Calculated properties

When CdTe (cadmium(II) telluride) (pressure: 6 GPa) is calculated with PBE0, the calculated smallest direct gap is 2.597 eV. In the lab, CdTe (F-43m) at ambient pressure shows a band gap of 1.45 eV (298 K). We ran GGA-PBE on tetragonal GeSiC2 in No. 115 (-1% isotropic strain within the (100) plane) and found that its calculated smallest direct gap is 1.810 eV. When a slab cut parallel to the (101) plane of GeO2 (germanium oxide) (about 7 Å thick, with sulfur in place of the outermost oxygen) is calculated with LAK, the calculated smallest direct gap is 1.647 eV. We ran HSE06@PBE on rhombohedral MgZnO2 in No. 166 (uniaxial strain ε = +1.6% along [1-100]) and found that its calculated smallest direct gap is 4.751 eV. As measured, MgZnO2 (alloy, P63mc) has a band gap of 4.5 eV (film). We ran r²SCAN on Mg2SiO4 in Fd-3m and found that its calculated smallest direct gap is 5.876 eV. As measured, Mg2SiO4 (forsterite, Pnma) has a band gap of 8.7 eV (300 K, normal-incidence specular reflectance). We ran PBE+SOC on NaCl (table salt) and found that its calculated smallest direct gap is 5.155 eV. Experimentally, it has a band gap of 8.5 eV (rock-salt, approximate). We ran PBE0@PBE on rhombohedral B2AsSb in No. 160 (ε = +3% along [0001], all other strain components zero) and found that its calculated smallest direct gap is 2.853 eV. When AlBN2 in P-4m2 is calculated with GGA-PBEsol, the calculated smallest direct gap is 2.922 eV. When θ-aluminium oxide(100) surface in No. 12 (slab thickness = 5.8 Å) is calculated with r²SCAN+D3(BJ)-ATM, the calculated smallest direct gap is 5.248 eV. As measured, bulk Al2O3 (sapphire, R-3c) has a band gap of 9.0 eV (300 K). We ran GW (G0W0 from PBE) on rock-salt sodium fluoride (pressure: 3 GPa) and found that its calculated smallest direct gap is 11.06 eV. Experimentally, NaF (Fm-3m) at ambient pressure has a band gap of 11.5 eV. We ran r²SCAN on vacancy-ordered double perovskite cesium hexabromotellurate and found that its calculated smallest direct gap is 2.479 eV. When galena (PbS) in Fm-3m (+3% biaxial strain in the (001) plane, other dimensions held) is calculated with GW (G0W0 from PBE), the calculated smallest direct gap is 0.928 eV. Experimentally, unstrained PbS (rocksalt, Fm-3m) has a smallest direct gap of 0.41 eV (300 K). We ran r²SCAN on B1 calcium sulphide (pressure: 2 GPa) and found that its calculated smallest direct gap is 3.614 eV. Experimentally, CaS (Fm-3m) at ambient pressure has a smallest direct gap of 5.34 eV. When tetragonal MgAl2ZrO6 in No. 123 is calculated with HSE06@PBE, the calculated smallest direct gap is 4.685 eV. When ZnSe (zinc(II) selenide) (ε_biax = +2.25% in the (001) plane, all other strains zero) is calculated with GGA-PBE, the calculated smallest direct gap is 1.143 eV. Measurements on ZnSe (F-43m) find a band gap of 2.7 eV (p-type). We ran HSE06@PBE on GaP (gallium(III) phosphide) (+1% isotropic strain within the (001) plane) and found that its calculated smallest direct gap is 2.615 eV. Experimentally, unstrained GaP (F-43m) has a smallest direct gap of 2.77 eV (298 K, spectroscopic ellipsometry).